Crystal & Space group & Case & Method & Result & observed \\
\hline
beta-Si3N4 & P63/m & - & r2SCAN meta-GGA & average linear coefficient of thermal expansion (CTE) at 1300 K 3.5 10⁻⁶/K & - \\
cubic Hg3CdTe4 (mercury cadmium telluride) & P-43m & - & r2SCAN+rVV10 & ε_2 at 0.5 eV excluding the intraband (Drude) term 3.0; ε_2 at 0.75 eV excluding the intraband (Drude) term 3.0; ε_2 at 1 eV excluding the intraband (Drude) term 3.2; ε_2 at 1.25 eV excluding the intraband (Drude) term 3.5; ε_2 at 1.5 eV excluding the intraband (Drude) term 4.2; ε_2 at 2 eV excluding the intraband (Drude) term 12 & - \\
Y5SiSe5 & C2/m & (100) surface, 12.1 Å film & r2SCAN meta-GGA & mean distance to the closest neighbouring atom 2.815 Å; vertical distance between the film's topmost and bottommost nuclei 10.58 Å; shortest interatomic contact 2.730 Å & - \\
tetragonal intermetallic MoRh2Zn & P4/mmm & - & r2SCAN meta-GGA & E_form -0.34 eV per atom & - \\
monoclinic disodium trithiocarbonate & C2/c & - & r2SCAN meta-GGA & E_form -0.59 eV per atom & - \\
YbCl2 & Pbca & - & LAK & a 6.711 Å; b 13.101 Å; unit cell dimension c 6.906 Å & a = 6.7, b = 13.18, c = 6.96 Å (diffraction, on the paper's own axes) \\
cubic intermetallic VGa4 & Im-3m & - & PBEsol+DMFT & max. long-lived d moment (PM state) 0.483 μB; largest instantaneous d-shell moment m_inst 1.848 μB; quasiparticle mass enhancement 1/Z 1.347 & - \\
tetragonal Ni1 O6 Rh1 Te1 & P42nm & - & r2SCAN+U & minimum tellurium–oxygen bond distance d_min 1.94 Å; minimum rhodium–oxygen bond distance d_min 1.96 Å; minimum nickel–oxygen bond distance d_min 2.00 Å & - \\